CdSe (No. 225) was studied in LDA (remark: doubtful: it includes the strain energy of another functional's geometry), where its energy relative to the wurtzite structure equals 86.99 meV/atom.
Ba2RhBi2 (Imm2) was studied in r²SCAN, where its net moment equals 0.00 μB per atom.
antifluorite Na2Te was studied in PBE, where its hole mass (harmonic mean over directions) equals 0.649 m_e.
MnPO4 (No. 63) was studied in SevenNet-0 (machine-learned potential), where its lowest optical phonon at the zone centre (negative if imaginary) equals 112.4 cm⁻¹.
Zr2BSe (P63/mmc) was studied in r²SCAN, where its net moment equals 0.00 μB per atom.
MoWC (No. 119) was studied in SevenNet-l3i5 (machine-learned potential), where its lowest optical phonon at the zone centre (negative if imaginary) equals 92.51 cm⁻¹.
cubic CdF2 (uniaxial strain ∥ [001]: -1%) was studied in PBEsol, where its density equals 6.456 g/cm³, its mean distance to the nearest neighbour equals 2.325 Å, its shortest distance from F to its first shell of neighbours equals 2.325 Å, its longest distance from F to its first shell of neighbours equals 2.325 Å and its mean transverse strain equals 0.285 %. Experiment gives unstrained CdF2 (Fm-3m) a density of 6.3 g/cm³ (298 K).
Within PBEsol, NbZr2N3 (No. 164) ((0001) biaxial strain, ε = -2%) is found to have a density of states within about 0.2 eV of the Fermi level of 0.370 states/eV per atom and a mean in-plane stress, positive in tension of -9.211 GPa.
CrMnPdPt (P4mm) was studied in r²SCAN, where its density equals 11.66 g/cm³, its energy above competing phases equals 29 meV/atom, its cohesive energy equals 4.61 eV/atom and its states at Fermi level equals 0.66 per eV per atom.
Ni9Ta2Y (No. 166) was studied in r²SCAN, where its energy of formation equals -0.26 eV per atom.
Within r2SCAN+rVV10, BiPbO2F (No. 62) is found to have a density of 8.62 g/cm³, an energy above competing phases of 40 meV/atom and a cohesive energy of 4.12 eV/atom.
perovskite SnBaO3 (pressurized to 10 GPa) was studied in PBE, where its shear modulus (Hill average) equals 106.4 GPa, its Young's modulus (Hill average) equals 268.0 GPa, its elastic constant C11 equals 340.0 GPa, its elastic constant C12 equals 108.1 GPa and its elastic constant C44 equals 100.5 GPa. When SnBaO3 (Pm-3m) at ambient pressure is measured, the shear modulus is 99.9 GPa (polycrystal, 95% dense, ultrasonic pulse-echo) and the Young's modulus is 244 GPa (powder, ultrasonic pulse-echo).
Within PBE, ordered Zn0.5Cd0.5Te (No. 156) ((1+1) SL) is found to have a hole mass (harmonic mean over directions) of 0.173 m_e.
Within r²SCAN, NiCo2FeZr2Si4 (No. 115) is found to have a bulk modulus of 181 GPa.
LiGaSe2 (I-42d) was studied in LDA, where its lowest optical phonon at the zone centre (negative if imaginary) equals 65.29 cm⁻¹.
Mg2BaF6 (No. 123) was studied in r2SCAN+rVV10, where its energy of formation equals -3.96 eV per atom.
Within r2SCAN+rVV10, K2ZnS2 (Ibam) is found to have a net moment of 0.00 μB per atom.
Within r²SCAN, ZnCu (No. 62) is found to have a volume of 12.4 Å³ per atom. In the lab, ZnCu (Pm-3m) shows a volume of 12.77 Å³/atom (diffraction).
CdPt2Ba5 (No. 140) was studied in r²SCAN, where its energy of formation equals -0.60 eV per atom.
YbCuAs (P63/mmc) was studied in r²SCAN, where its theoretical band gap equals 0.00 eV.
orthorhombic Ba2SiO4 (Pnma) was studied in r²SCAN, where its energy of formation equals -3.26 eV per atom. As measured, it has a formation enthalpy of -2272.3 kJ/mol (orthorhombic, 298 K).
ordered Zr0.5Hf0.5N (No. 166) was studied in LDA, where its density of states within about 0.2 eV of the Fermi level equals 0.304 states/eV per atom and its mean Fermi velocity equals 8.916 10⁵ m/s.
YCuTe2 (R-3m) was studied in r²SCAN, where its density equals 6.33 g/cm³ and its cohesive energy equals 4.02 eV/atom.
Ti3Co2ZnN3 (No. 123) was studied in r²SCAN, where its volume equals 10.2 Å³ per atom.
Within r2SCAN+rVV10 with independent particles and HSE06's gap, Be4SbI5 (No. 25) is found to have an electronic permittivity by independent particles of 5.25, a spread of the onset of absorption between polarisations of 0.43 eV, a limiting solar efficiency of a film 500 nm thick of 0.8 % and an absorption coefficient at 589 nm of 0.00 per μm.
Na3As-type Li3P ((0001) biaxial strain, ε = -1%) was studied in PBEsol+D3, where its lowest optical phonon at the zone centre (negative if imaginary) equals 129.9 cm⁻¹.
Within r2SCAN+rVV10, HgAuTeCl (P21/m) is found to have a net moment of 0.00 μB per atom.
Within r²SCAN, Mn4BeS5 (No. 156) is found to have a net moment of 0.00 μB per atom.
Within HSE06, BiLaGeO6 (No. 149) is found to have a theoretical band gap of 3.63 eV.
Ba2Cl3F (Pn-3m) was studied in LDA, where its energy of formation equals -2.99 eV per atom.
VCuS2 (No. 164) was studied in AM05 (remark: not the ground state; doubtful), where its volume equals 13.9 Å³ per atom.
Within MACE-MPA-0 (machine-learned potential), the Mn_Ru defect in AlAgRhRu (No. 216) (1-in-8 replacement) is found to have a substitution energy of -0.69 eV.